Calculated properties

At the DFT (r2SCAN) level, strontium aluminum fluoride (SrAlF5) (I4/m, no. 87) (remark: without LO-TO splitting) shows a highest zone-center phonon frequency of 720 cm-1.
According to SevenNet-l3i5 (machine-learned potential), NbWC (R3m, no. 160) (remark: without LO-TO splitting) has a highest zone-center phonon frequency of 525 cm-1.
According to Buckingham (force field), anatase TiO2 (I41/amd) (remark: without LO-TO splitting) has a highest zone-center phonon frequency of 825 cm-1. When it is measured, the highest zone-centre phonon is 639 cm⁻¹ (anatase, powder, Raman).
At the DFT (PBEsol) level, RuNbSi (F-43m, no. 216) (remark: without LO-TO splitting) shows a highest zone-center phonon frequency of 268 cm-1.